r²SCAN run on Sr3Ta2O8 (strontium tantalum oxide) [C2/c, no. 15] finished: mass density = 6.29 g cm⁻³, E_compound − E_competing phases = 68 meV atom⁻¹, E_coh per atom = 6.63 eV/atom
r²SCAN run on Hf4S (hafnium sulfide) [P2/c, no. 13] finished: average interband ε₂ between 800 and 2500 nm = 26
HISS run on Ta2NbWRu2 intermetallic [Cmmm, no. 65], (100) face, d_slab = 8.9 Å (remark: doubtful: it includes the strain energy of another functional's geometry) finished: specific surface energy = 3.1 J m⁻²
r²SCAN run on Hf3RhN (hafnium rhodium nitride) [Cmcm, no. 63] finished: density of states at the Fermi level = 0.43 per eV per atom
HISS run on SrCdOTe [P63mc] finished: average electron effective mass = 0.24 m₀
r2SCAN+U run on quadruple perovskite GdCu3Fe4O12 finished: bulk/shear modulus ratio = 2.05, longitudinal wave speed cL = 7.42 km s⁻¹, transverse wave speed cT = 4.03 km s⁻¹, average sound velocity = 4.50 km s⁻¹, Debye temperature = 621 K, κ_min = 1.9 W m⁻¹ K⁻¹
r2SCAN+rVV10 run on Se-Ge-Sb glass (23 at.% Ge and 23 at.% Sb, balance Se) (remark: a learned potential made the glass; this method failed its lab check; its conductivities tend to be low) finished: Allen–Feldman thermal conductivity κAF at T = 600 K = 0.162 W m⁻¹ K⁻¹
r²SCAN run on Y2Mg2Ni15 intermetallic [R-3m, no. 166] finished: shortest Ni–Ni bond length = 2.39 Å, shortest Mg–Mg bond length = 2.51 Å, minimum yttrium–nickel bond distance d_min = 2.91 Å
r2SCAN+rVV10 run on Pb3Ti2O7 (lead titanium oxide) [I4/mmm, no. 139], (001) face (remark: the crystal distorts in a learned potential) finished: surface semi-local DFT electron affinity (EA) = 2.98 eV, surface ionisation potential from a semi-local functional = 4.76 eV
WC run on RuNi3 [Pm-3m], on the lattice of RuPd3 finished: density of states within about 0.2 eV of the Fermi energy = 1.419 states/eV per atom, Fermi-surface average of vF = 2.172 10⁵ m/s, electron spin polarization in an energy window around EF = -52.62 %, shear modulus (VRH average) = 40.43 GPa, modulus of elasticity (Hill average) = 98.43 GPa, elastic stiffness constant C11 = 95.10 GPa
r²SCAN run on Tb3Pd7P4 (terbium palladium phosphide) [C2/m, no. 12] finished: C46 = -5.8 GPa
HSE06 + SOC run on Zn0.6875Mg0.3125S0.1875Se0.8125/Ge heterostructure, coherently strained to (110)-oriented GaAs finished: valence band offset Ev(Zn0.6875Mg0.3125S0.1875Se0.8125) − Ev(Ge) = -1.971 eV, calculated Eg(Zn0.6875Mg0.3125S0.1875Se0.8125) = 2.725 eV, calculated Eg(Ge) = 0.711 eV
HSE run on MgxZn1−xSiN2 (x = 0.875) [Pna2_1, no. 33], random alloy finished: calculated band gap = 5.4 eV
r2SCAN shifted to the HSE06 gap + SOC run on CaPbSe2 (calcium lead selenide) [P4/mmm, no. 123] finished: ordinary refractive index at 589 nm = 3.81, nc(589 nm) = 3.96
r²SCAN run on Ni6IrZn intermetallic [P4/mmm, no. 123] finished: unscreened Drude plasma frequency ħω_p = 5.39 eV, minimum principal-axis bare plasma energy ħω_p,min = 4.98 eV, localized surface plasmon resonance quality factor −ε1/ε2 at 633 nm = 0.53, solar-weighted absorptance of an optically thick sample = 29 %, visible light transmittance of a 10 nm film = 18 %, width of the hyperbolic frequency range = 0.00 eV
r²SCAN run on La2NiPt3Ga4 [P-4m2] finished: real part of the relative permittivity at 633 nm = -4.4, imaginary part of the relative permittivity at 633 nm = 15
HSE06 + SOC run on double perovskite Ba2ScTaO6 [Fm-3m], holes finished: Seebeck coefficient at 300 K and a carrier concentration of 1e+18 cm⁻³ = 741 μV K⁻¹, Seebeck coefficient at 300 K and a carrier concentration of 1e+19 cm⁻³ = 543 μV K⁻¹, Seebeck coefficient at 300 K and a carrier concentration of 1e+20 cm⁻³ = 346 μV K⁻¹, Seebeck coefficient at 300 K and a carrier concentration of 1e+21 cm⁻³ = 161 μV K⁻¹
r²SCAN run on LaCuGeN [P4/nmm] finished: ε2 at 0.5 eV excluding the intraband (Drude) term = 6.1, ε2 at 0.75 eV excluding the intraband (Drude) term = 17, ε2 at 1 eV excluding the intraband (Drude) term = 6.5, ε2 at 1.25 eV excluding the intraband (Drude) term = 4.8, ε2 at 1.5 eV excluding the intraband (Drude) term = 8.2, ε2 at 2 eV excluding the intraband (Drude) term = 7.9
HSE run on C33H34BLiN2O6 [P1, no. 1] finished: calculated smallest direct gap = 4.58 eV, calculated band gap with SOC = 4.58 eV
r²SCAN run on famatinite-type Cu3SbSe4, neutral vacant selenium site (Va_Se), Se-rich conditions finished: unrelaxed defect formation energy = 2.07 eV, change in total magnetic moment = 0.0 μ_B
GAM run on MgI2 [P3m1], sheet, 1 layer finished: average electron effective mass = 0.41 m₀
r²SCAN run on SmCoGe (samarium cobalt germanide) [Pnma, no. 62] finished: C44 = 74.7 GPa, C55 = 52.4 GPa, C66 = 70.8 GPa
r²SCAN run on ordered ZnGa4.5Al0.5 [P4/mmm, no. 123] finished: real part of the relative permittivity at 633 nm = -47, imaginary part of the relative permittivity at 633 nm = 19
r²SCAN run on Sc5SnSe4 (scandium tin selenide) [I4/m, no. 87] finished: enthalpy of formation = -1.6 eV/atom
MACE-MPA-0 (machine-learned potential) run on Li4CoSn2S7 (lithium cobalt tin sulfide) [C2, no. 5] (remark: without LO-TO splitting) finished: top zone-centre optical mode = 390 cm⁻¹
r2SCAN + SOC run on Zr2N2Se [P6_3/mmc, no. 194] (remark: The undoped crystal's own electrons and holes change the coefficient by 10 μV/K or more up to 10¹⁸ per cm³ at 600 K and up to 10¹⁹ at 900 K, and the second set's often at heavier doping and lower temperature too. Those values hang on the gap, and on giving electrons and holes the same relaxation time. r2SCAN usually makes a gap too narrow) finished: S (undoped, 300 K) = -129 μV K⁻¹, S (undoped, 600 K) = -129 μV K⁻¹, S (undoped, 900 K) = -126 μV K⁻¹
r²SCAN run on Pd8Si2Se [C2/m, no. 12] finished: calculated band gap = 0.0 eV
r²SCAN run on W5O12F2 [Cmmm, no. 65] finished: calculated band gap = 0.0 eV
SevenNet-l3i5 (machine-learned potential) run on Nb12O29 [C2/m], +0.8% biaxial strain in the (100) plane finished: atomic volume = 15 Å³/atom; vs experimental value: unstrained Nb12O29 (C2/m): volume = 13.96 Å³/atom (diffraction)
r²SCAN run on PbTaS2 (lead tantalum sulfide) [P6_3/mmc, no. 194] finished: net magnetization = 0.0 μ_B/atom
r2SCAN+rVV10 run on C8H14ClNO [P2_1, no. 4] finished: energy above the hull (EAH) = 94 meV atom⁻¹, E_coh per atom = 4.44 eV/atom, mass density = 1.30 g cm⁻³
HSE run on Mg7NiMn6O14 (magnesium nickel manganese oxide) [R-3, no. 148] finished: net magnetization = 0.0 μ_B/atom